First-principles data

Sr3In2Ge (Cmcm) | r²SCAN+rVV10, from the optical spectrum | ω_p,intra: 2.48 eV
silver subfluoride (Ag2F) (P-3m1, No. 164), +2% uniaxial strain parallel to [1-100] | PBEsol | lowest zone-center optical phonon frequency (negative if imaginary): 80.12 cm⁻¹ | electron-phonon coupling strength λ: 0.285 | 300 K electron mean free path: 15.78 nm
CsH (Cmcm) | r2SCAN | V/N: 29.8 Å3/atom; vs experimental value: CsH (Fm-3m): volume = 32.40 Å³/atom (diffraction)
orthorhombic ScRu2Si2 (Pbcm, No. 57), spin-unpolarized | r2SCAN | elastic shear modulus: 83 GPa | Young's modulus: 219 GPa
tetragonal Al2GaN3 (I4/mmm, No. 139) | TPSS | V/N: 8.8 Å3/atom
tetragonal Ba2Co2As2Cl (I4/mmm, No. 139) | r²SCAN+rVV10 (remark: the magnetic order is undecided) | magnetic moment per atom: 0.00 μB per atom
zinc-blende boron monophosphide (F-43m, No. 216), at p = 5 GPa | PBEsol | G_VRH: 169.5 GPa | Hill-averaged Young's modulus: 390.9 GPa | elastic stiffness coefficient c11: 368.7 GPa | elastic stiffness coefficient c12: 97.50 GPa | elastic stiffness coefficient c44: 196.8 GPa; vs experimental value: BP (F-43m) at ambient pressure: shear modulus = 136 GPa, Young's modulus = 324 GPa, C12 = 100 GPa (293 K), C44 = 160 GPa (293 K); BP (cubic, F-43m) at ambient pressure: C11 = 315 GPa (single crystal, 298 K)
hexagonal Na2Rh9Tl2Pb6 (P6/mmm, No. 191), spin-unpolarized | r2SCAN | density ρ: 11.47 g/cm3 | cohesive energy: 3.87 eV atom⁻¹ | density of states at the Fermi energy: 0.57 per eV per atom
Pr2NiFeO6 (P21/c) | r²SCAN+U | V/N: 11.7 Å3/atom
orthorhombic GeIBr (Pmmn, No. 59) | r²SCAN+D4 | magnetic moment per atom: 0.00 μB per atom
monoclinic Co3TiO5 (C2, No. 5) | r²SCAN+U | ΔE_f: -1.83 eV atom⁻¹
rhombohedral Ba4ZnTiOs2O12 (R-3m, No. 166) | r2SCAN | V/N: 13.1 Å3/atom